Calculated properties

Calculations on Cr1 Ir6 V1 (P-6m2) with r2SCAN yield an energy above the hull (EAH) of 25 meV atom⁻¹, a cohesive energy (E_coh) of 6.74 eV/atom, a N(E_F) of 0.57 per eV per atom, an unenhanced Sommerfeld coefficient γ of 10.80 mJ/(mol K²), a ρ_calc of 18.99 g/cc and a formation energy with SOC of -0.375 eV/atom. With r2SCAN+rVV10, we obtain for Ba2 Ge1 Se1 (Cmcm) an energy above the hull (EAH) of 39 meV atom⁻¹, a cohesive energy (E_coh) of 4.33 eV/atom, a N(E_F) of 0.21 per eV per atom, an unenhanced Sommerfeld coefficient γ of 2.00 mJ/(mol K²) and a ρ_calc of 5.07 g/cc. Calculations on CuZrSnS4 (Imma) with r2SCAN yield an energy above the hull (EAH) of 51 meV atom⁻¹, a cohesive energy (E_coh) of 4.51 eV/atom, a N(E_F) of 0.30 per eV per atom, an unenhanced Sommerfeld coefficient γ of 4.90 mJ/(mol K²), a ρ_calc of 4.51 g/cc and a formation energy with SOC of -0.981 eV/atom. With r2SCAN, we obtain for Ag1 Sc6 Te2 (P-62m) an energy above the hull (EAH) of 20 meV atom⁻¹, a cohesive energy (E_coh) of 4.17 eV/atom, a N(E_F) of 0.90 per eV per atom, an unenhanced Sommerfeld coefficient γ of 19.17 mJ/(mol K²), a ρ_calc of 5.15 g/cc and a formation energy with SOC of -0.657 eV/atom. Calculations on Al3 C5 Ti3 (P63/mmc) with r2SCAN yield an energy above the hull (EAH) of 35 meV atom⁻¹, a cohesive energy (E_coh) of 6.31 eV/atom, a N(E_F) of 0.11 per eV per atom, an unenhanced Sommerfeld coefficient γ of 2.9 mJ/(mol K²) and a ρ_calc of 4.04 g/cc. Calculations on Cs2AgHg2Br8 (C2/m) with r2SCAN+rVV10 yield an energy above the hull (EAH) of 20 meV atom⁻¹, a cohesive energy (E_coh) of 2.38 eV/atom, a N(E_F) of 0.17 per eV per atom, an unenhanced Sommerfeld coefficient γ of 5.3 mJ/(mol K²), a ρ_calc of 5.42 g/cc and a formation energy with SOC of -0.984 eV/atom. Calculations on Fe2 La1 P2 (I4/mmm) with r2SCAN yield an energy above the hull (EAH) of 7 meV atom⁻¹, a cohesive energy (E_coh) of 4.92 eV/atom, a N(E_F) of 0.43 per eV per atom, an unenhanced Sommerfeld coefficient γ of 5.00 mJ/(mol K²) and a ρ_calc of 6.14 g/cc. In the lab, it shows a Sommerfeld coefficient of 19.3 mJ/(mol K²) (by heat capacity, on a polycrystal). Calculations on Ag2 Au4 Ba1 Mg1 (R-3m) with r2SCAN yield an energy above the hull (EAH) of 112 meV atom⁻¹, a cohesive energy (E_coh) of 3.27 eV/atom, a N(E_F) of 0.42 per eV per atom, an unenhanced Sommerfeld coefficient γ of 8.00 mJ/(mol K²), a ρ_calc of 10.95 g/cc and a formation energy with SOC of -0.366 eV/atom. With r2SCAN, we obtain for Al1 Fe1 Ru1 Ti1 (F-43m) an energy above the hull (EAH) of 56 meV atom⁻¹, a cohesive energy (E_coh) of 5.35 eV/atom, a N(E_F) of 0.28 per eV per atom, an unenhanced Sommerfeld coefficient γ of 2.64 mJ/(mol K²) and a ρ_calc of 7.20 g/cc. With r2SCAN+rVV10, we obtain for Ag3 Sb1 Se4 (I-42m) an energy above the hull (EAH) of 52 meV atom⁻¹, a cohesive energy (E_coh) of 3.01 eV/atom, a N(E_F) of 0.004 per eV per atom, an unenhanced Sommerfeld coefficient γ of 0.08 mJ/(mol K²), a ρ_calc of 5.82 g/cc and a formation energy with SOC of -0.113 eV/atom. Calculations on Co1 La3 Pt1 (P21/c) with r2SCAN yield an energy above the hull (EAH) of 95 meV atom⁻¹, a cohesive energy (E_coh) of 4.93 eV/atom, a N(E_F) of 0.75 per eV per atom, an unenhanced Sommerfeld coefficient γ of 8.85 mJ/(mol K²), a ρ_calc of 8.47 g/cc and a formation energy with SOC of -0.477 eV/atom. Calculations on Bi1 Mn1 Pd6 (P4/mmm) with r2SCAN yield an energy above the hull (EAH) of 2 meV atom⁻¹, a cohesive energy (E_coh) of 4.07 eV/atom, a N(E_F) of 0.56 per eV per atom, an unenhanced Sommerfeld coefficient γ of 10.64 mJ/(mol K²), a ρ_calc of 11.68 g/cc and a formation energy with SOC of -0.277 eV/atom. Calculations on Al2 Cu8 Si1 (C2/m) with r2SCAN yield an energy above the hull (EAH) of 32 meV atom⁻¹, a cohesive energy (E_coh) of 4.05 eV/atom, a N(E_F) of 0.25 per eV per atom, an unenhanced Sommerfeld coefficient γ of 6.4 mJ/(mol K²) and a ρ_calc of 7.43 g/cc. With r2SCAN, we obtain for Ge2 Si1 Sr2 Zn1 (P63/mmc) an energy above the hull (EAH) of 21 meV atom⁻¹, a cohesive energy (E_coh) of 3.47 eV/atom, a N(E_F) of 0.08 per eV per atom, an unenhanced Sommerfeld coefficient γ of 1.14 mJ/(mol K²) and a ρ_calc of 4.68 g/cc. With r2SCAN, we obtain for Ir12 Si7 Y2 (P-3) an energy above the hull (EAH) of 0.0 meV atom⁻¹, a cohesive energy (E_coh) of 6.93 eV/atom, a N(E_F) of 0.23 per eV per atom, an unenhanced Sommerfeld coefficient γ of 11.6 mJ/(mol K²), a ρ_calc of 14.16 g/cc and a formation energy with SOC of -0.885 eV/atom. Calculations on Ca1 Cu1 Ge2 Ir1 (I-4m2) with r2SCAN yield an energy above the hull (EAH) of 76 meV atom⁻¹, a cohesive energy (E_coh) of 4.67 eV/atom, a N(E_F) of 0.41 per eV per atom, an unenhanced Sommerfeld coefficient γ of 4.75 mJ/(mol K²), a ρ_calc of 8.27 g/cc and a formation energy with SOC of -0.493 eV/atom.